HgTe (F-43m): theory against experiment

Poisson's ratio. Measurements give 0.35 (290 K, Hill average from single-crystal stiffnesses). Calculations give 0.349 with DFT-PBEsol, 0.402 with PET-MAD-S 1.6+D3(BJ) (machine-learned potential), 0.375 with revPBE+D3, 0.329 with DFT-HSE06, 0.332 with DFT-PBE, 0.359 with HSE06+D3, 0.356 with DFT (LDA), 0.339 with SevenNet-l3i5 (machine-learned potential), 0.344 with revTPSS, 0.359 with PBE+D3, 0.349 with MS2, 0.358 with vdW-DF3-opt2, 0.333 with BEEF-vdW and 0.347 with DFT-r2SCAN.

Entropy at 300 K. Measurements give 27 cal/(mol K) (standard entropy, 298 K), 106.69 J/(mol K) (standard entropy) and 111.5 J/(mol K) (standard entropy, sphalerite, 298 K). Calculations give 108.8 J/(K mol HgTe) with DFT-r2SCAN and 106.4 J/(K mol HgTe) with DFT-PBEsol.

Lattice constant a. In the lab it is 6.46 Å and 6.429 Å (sphalerite, 298 K). Calculations give 6.538 Å with vdW-DF-cx, 6.564 Å with DFT-HSE06, 6.624 Å with r2SCAN-L, 6.631 Å with optB88-vdW, 6.578 Å with DFT-r2SCAN, 6.489 Å with SCAN, 6.592 Å with rev-vdW-DF2, 6.543 Å with r2SCAN+D4, 6.519 Å with r2SCAN0, 6.515 Å with revPBE+D3, 6.557 Å with PBE0, 6.656 Å with DFT-PBE, 6.431 Å with DFT (LDA) and 6.517 Å with DFT-PBEsol.

Volume. In the lab it is 34.01 Å³/atom (diffraction). Calculations give 33.96 Å³/atom with HSEsol, 36.86 Å³/atom with CHGNet 0.3.0 (machine-learned potential), 35.84 Å³/atom with B3PW91, 33.6 Å³/atom with DFT (LDA), 35.25 Å³/atom with PBE0, 35.62 Å³/atom with PBE+D3, 34.66 Å³/atom with PET-OMAD-S (machine-learned potential), 34.74 Å³/atom with r2SCAN+rVV10, 35.43 Å³/atom with DFT-HSE06, 34.11 Å³/atom with SOGGA, 34.81 Å³/atom with revPBE+D3(BJ), 37.18 Å³/atom with rVV10, 38.84 Å³/atom with SOGGA11 and 36.86 Å³/atom with DFT-PBE.

TO phonon. In the lab it is 118 cm⁻¹ (300 K). Calculations give 103 cm⁻¹ with optB86b-vdW, 104 cm⁻¹ with DFT-HSE06, 98.1 cm⁻¹ with revTPSS, 89.7 cm⁻¹ with BEEF-vdW, 99.9 cm⁻¹ with PBE0, 102 cm⁻¹ with r2SCANh, 101 cm⁻¹ with DFT-r2SCAN, 116 cm⁻¹ with DFT (LDA), 96.5 cm⁻¹ with DFT-PBE, 97.9 cm⁻¹ with PET-MAD, harmonic, on a structure that the potential relaxed and DFT didn't, 107 cm⁻¹ with MS2, 112 cm⁻¹ with revPBE+D3, 83.3 cm⁻¹ with LAK and 109 cm⁻¹ with DFT-PBEsol.

Heat capacity at 300 K. Experiment gives 54.81 J/(mol K) (heat capacity, zinc blende, 300 K), 53.8 J/(mol K) (heat capacity, 300 K) and 53.16 J/(mol K) (heat capacity, 300 K, handbook value). Calculations give 49.28 J/(K mol HgTe) with DFT-r2SCAN and 49.14 J/(K mol HgTe) with DFT-PBEsol.

Formation energy. Measurements give -7.6 kcal/mol, or -0.165 eV/atom (formation enthalpy, 298 K). Calculations give -0.128 eV/atom with DFT (LDA), -0.068 eV/atom with vdW-DF-cx, -0.084 eV/atom with PBEsol+D3(BJ), -0.2 eV/atom with DFT-r2SCAN, -0.22 eV/atom with r2SCAN, corrected for spin-orbit coupling, -0.078 eV/atom with vdW-DF3-opt2, -0.175 eV/atom with DFT-PBE, -0.086 eV/atom with PET-OMat-S+D3(BJ) (machine-learned potential), -0.145 eV/atom with DFT-PBEsol, -0.305 eV/atom with HSE06, corrected for spin-orbit coupling, -0.191 eV/atom with MACE-MPA-0 (machine-learned potential), -0.29 eV/atom with PBE0, -0.042 eV/atom with PET-OMAD-S+D3(BJ) (machine-learned potential) and -0.125 eV/atom with WC.

Band gap. Measurements give 0.0 eV (300 K). Calculations give 0.00 eV with SCAN, 0.00 eV with DFT-HSE06, 0.00 eV with DFT-PBEsol, 0.00 eV with MN12-SX, 0.00 eV with RPBE+U+SOC, 0.00 eV with DFT (LDA), 0.00 eV with revTPSS, 0.00 eV with BLYP+D3(BJ), 0.00 eV with LDA (VWN), 0.00 eV with PBE0, 0.00 eV with DFT-PBE, 0.00 eV with DFT-r2SCAN, 0.23 eV with HISS and 0.38 eV with r2SCAN0.

Melting point. Measurements give 943 K (handbook value), 941 K (maximum melting point, under Hg pressure of 13.6 atm), 673 °C, or 946 K and 665 °C, or 938 K (differential thermal analysis). Calculations give 805.5 K with DFT-r2SCAN.